When Sb₂F₅ (P2) is calculated with r²SCAN+rVV10, the ΔH_f is -2.4 eV/atom.
When La substituting for Ca (La_{Ca}) in ZnCa₅O₆ (C2/m) (site 4h at 0 0.17 0.5, in the growth that favours it most) is calculated with r²SCAN with HSE06 band edges, the formation energy (E_F = E_g/2) is 0.09 eV.
When ThCaCs₂S₄ (P2/m) is calculated with r²SCAN with spin–orbit coupling, the valence-band spin splitting is 0.00 meV, the valence-band spin-splitting strength α_v is 0.00 eV Å, the conduction-band spin splitting is 0.00 meV and the conduction-band spin-splitting coefficient α is 0.00 eV Å.
We ran r²SCAN+rVV10 with HSE06 band edges on a film of Im3̄m Nb(100) on P2₁/c ZrO₂(111̄) (remark: this method failed a lab check: a barrier's change between two metals on one substrate) and found that its Schottky barrier Φ_n is 1.13 eV and its Schottky barrier Φ_p is 4.07 eV.
When In₄CuAu (P4/mmm) (+0.5% biaxial strain in the (110) plane) is calculated with hybrid DFT (HSE06), the computed E_g is 0.0 eV.
When A15 V₃Ge is calculated with optB86b-vdW, the c33 is 250 GPa, the c44 is 49.4 GPa and the c66 is 49.4 GPa. Experimentally, V3Ge (Pm-3n) has a C44 of 69.55 GPa (A15, single crystal, 298 K).
When ScGaRb₂O₄ (P2/m) (on the lattice of K2GaScO4) is calculated with DFT (r2SCAN), the ⟨d_NN⟩ is 2.217 Å and the mean bond length between the Rb site and its 6 nearest neighbours is 2.702 Å.
When a (100)-oriented AlInBa₂Se₅ surface (Cmc2₁) (top layer AlInBa2Se5, then AlInBa2Se5) is calculated with r²SCAN+rVV10, the occupied surface-state energy referenced to the valence band top is 0.21 eV and the average surface stress (f_xx + f_yy)/2 (positive in tension) is 0.1 N/m.
When PuCe₂Rb₃S₆ (C2/m) is calculated with r²SCAN+rVV10, the Ce magnetic moment is 1.00 μ_B and the Pu magnetic moment is 4.74 μ_B.
We ran DFT (r2SCAN) on Sc₆BiSe₅ (C2/m) and found that its elastic stiffness C11 is 138 GPa, its elastic stiffness C12 is 45.6 GPa, its elastic stiffness C13 is 61.8 GPa, its elastic stiffness C22 is 138 GPa, its elastic stiffness C23 is 62.4 GPa and its elastic stiffness C33 is 123 GPa.
When a vacant C site (Va_{C}) in caesium selenocyanate (Pnma) is calculated with r²SCAN+rVV10 with HSE06 band edges, the ZPL position for hole capture by a center of charge -1 is 3.07 eV.
We ran PBEsol+DMFT on Au₄Mo (R3̄m) and found that its maximum dynamically screened moment of a d shell in the paramagnetic state is 0.202 μ_B, its max. instantaneous d moment is 1.833 μ_B and its mass enhancement m*/m is 1.109.
We ran DFT (r2SCAN) on Ba3Ga2N4 (Pnna) (at 600 K) and found that its cutoff frequency for 50% of the phonon heat transport in 100 nm grains is 69 1/cm and its cutoff frequency for 90% of the phonon heat transport in 100 nm grains is 278 1/cm.
When Ni3Ti-type Pd₃Hf is calculated with HSE06 with spin–orbit coupling, the a-axis Seebeck coefficient α_a (undoped, T = 300 K) is 5 uV/K, the a-axis Seebeck coefficient α_a (undoped, T = 600 K) is 10 uV/K, the a-axis Seebeck coefficient α_a (undoped, T = 900 K) is 15 uV/K, the intrinsic S_cc(300 K) is -4 uV/K, the intrinsic S_cc(600 K) is -6 uV/K and the intrinsic S_cc(900 K) is -7 uV/K.
When Pb₇S₃Se₃Te (R3m) (+1% biaxial strain in the (0001) plane) is calculated with DFT-PBEsol, the energy difference ΔE with respect to the unstrained lattice is 1.246 meV atom⁻¹ and the average in-plane normal stress (+ tensile, − compressive) is 0.735 GPa.
We ran DFT (r2SCAN) on Al₂Au₆Ge (C2/m) and found that its unscreened plasma energy of the conduction electrons is 6.11 eV, its lowest principal unscreened plasma frequency is 4.72 eV, its localized surface plasmon resonance quality factor −ε_1/ε_2 at 633 nm is 0.87, its total solar absorptance of an opaque surface is 26 %, its visible light transmittance of a 10 nm film is 22 % and its spectral extent of optical hyperbolicity is 0.00 eV.
When La2RhIrB2N2 (P-4m2) is calculated with DFT (r2SCAN), the unsigned quadrupole coupling constant (QCC) of N is 0.422 MHz and the position of the highest-frequency peak in the nitrogen NQR spectrum is 0.354 MHz.
We ran r²SCAN with HSE06 band edges on Fe substituting for Zn (Fe_{Zn}) in Zn₄CdSe₅ (I4̄m2) (site 4e at 0 0 0.39) and found that its E_ZPL (electron capture, initial charge +1) is 1.36 eV, its d_FC (electron capture, initial charge state +1) is 0.22 eV, its average vibrational quantum for electron capture by a centre of charge +1 is 23 meV, its lower bound on the Huang–Rhys factor S for electron capture in charge state +1 is 9.9, its classical energy barrier to non-radiative electron capture by the defect in charge state +1 is 1.42 eV and its luminescence band maximum for radiative capture of an electron by the defect with charge +1 is 1.13 eV.
We ran r²SCAN with spin–orbit coupling on electrons in HgGaSbTe (R3m) (remark: The undoped crystal's own electrons and holes change the coefficient by 10 μV/K or more up to 10¹⁸ per cm³ at 300 K, up to 10¹⁹ at 600 K and up to 10¹⁹ at 900 K, and the second set's often at heavier doping and lower temperature too. Those values hang on the gap, and on giving electrons and holes the same relaxation time. r2SCAN can close a real gap. HSE06 gives these bands a gap of 0.01 eV) and found that its maximum power factor divided by relaxation time at room temperature with a Seebeck coefficient magnitude of at least 100 μV/K is 0.97 ×10¹⁰ W/(m K² s) and its maximum power factor divided by relaxation time at 600 K with a Seebeck coefficient magnitude of at least 100 μV/K is 23 ×10¹⁰ W/(m K² s).
When Sc₄O₄Se₃ (Amm2) is calculated with r²SCAN with spin–orbit coupling (remark: The undoped crystal's own electrons and holes change the coefficient by 10 μV/K or more up to 10¹⁸ per cm³ at 900 K, and the second set's often at heavier doping and lower temperature too. Those values hang on the gap, and on giving electrons and holes the same relaxation time. r2SCAN usually makes a gap too narrow. HSE06 gives these bands a gap of 1.39 eV), the intrinsic electrical conductivity in the a direction divided by the relaxation time at 600 K is 0.0074 ×10¹⁸ per Ω m s, the intrinsic electrical conductivity in the a direction divided by the relaxation time at 900 K is 0.27 ×10¹⁸ per Ω m s, the undoped conductivity σ along lattice vector b divided by scattering time τ at 600 K is 0.0012 ×10¹⁸ per Ω m s and the undoped conductivity σ along lattice vector b divided by scattering time τ at 900 K is 0.036 ×10¹⁸ per Ω m s.
When Ir₂CaSrSi₂ (P4mm) is calculated with DFT (r2SCAN), the bulk modulus B_0 is 48 GPa.
We ran r²SCAN with spin–orbit coupling on Hg₄TeSe₂S (I4̄2m) (remark: The undoped crystal's own electrons and holes change the coefficient by 10 μV/K or more up to 10¹⁹ per cm³ at 300 K, up to 10²⁰ at 600 K and up to 10²⁰ at 900 K, and the second set's often at heavier doping and lower temperature too. Those values, of which some even have their sign reversed, hang on the gap, and on giving electrons and holes the same relaxation time. r2SCAN usually makes a gap too narrow. HSE06 gives these bands a gap of 0.03 eV) and found that its a-axis Seebeck coefficient α_a (undoped, T = 300 K) is -62 uV/K, its a-axis Seebeck coefficient α_a (undoped, T = 600 K) is -53 uV/K, its a-axis Seebeck coefficient α_a (undoped, T = 900 K) is -45 uV/K, its intrinsic S_cc(300 K) is -66 uV/K, its intrinsic S_cc(600 K) is -54 uV/K and its intrinsic S_cc(900 K) is -44 uV/K.
We ran r²SCAN+rVV10 on Ba3Mg2Bi4 (C2/m) and found that its effective hole mass 4° away from the [101̄] direction is 0.29 m_e, its hole effective mass along the b axis is 0.38 m_e and its effective hole mass 17° away from the [101] direction is 1.4 m_e.
We ran hybrid DFT (HSE06) on 3C-aluminium nitride and found that its cell volume per atom is 10 Å³ per atom. Experiment gives AlN (P63mc) a volume of 10.43 Å³/atom (diffraction).